First-principles data

BaH₂S₂ (R-3m, #166) was studied in DFT-HSE06, where its calculated band-gap energy equals 4.1 eV.

HfSnSe₂Te₂ (Pm, #6) was studied in r2SCAN+D3(BJ), where its atomic volume equals 30 Å^3/atom.

Within DFT-PBEsol, W₅Nb₃ (R32, #155) is found to have a lowest zone-center optical phonon frequency (negative if imaginary) of 106.0 cm-1, a ρph(300 K) in the ab plane of 49.02 uOhm cm, a c-axis resistivity due to electron-phonon scattering at 300 K of 47.65 uOhm cm, a λ of 0.616 and an electronic mean free path at T = 300 K of 2.967 nm.

A V_Ca (q = 0) center in CaAl₂O₄ (P2₁/m, #11) (Ca-rich growth conditions) was studied in DFT-r2SCAN, where its formation energy equals 9.9 eV.

ZrCl₄ (Pca2₁, #29) was studied in r2SCAN+rVV10, where its atomic volume equals 27 Å^3/atom. In experiments on ZrCl4 (P2/c), the volume is 27.82 Å³/atom (diffraction).

fluorite-type SrF₂ was studied in DFT-PBEsol, where its calculated smallest direct gap equals 6.947 eV.

Tc₂MnAs (Fm-3m, #225) was studied in DFT-r2SCAN, where its largest local moment equals 2.95 μB, its magnetic polarization J equals 0.46 T, its magnitude of the spin polarisation P at the Fermi energy equals 52 % and its min(E_non-FM) − EFM equals 8 meV per magnetic atom.

The (100) surface of ScVAlAs (Pmn21) (3.7 Å film) was studied in MACE-MPA-0 (machine-learned potential), where its surface energy σ equals 1.0 J m⁻².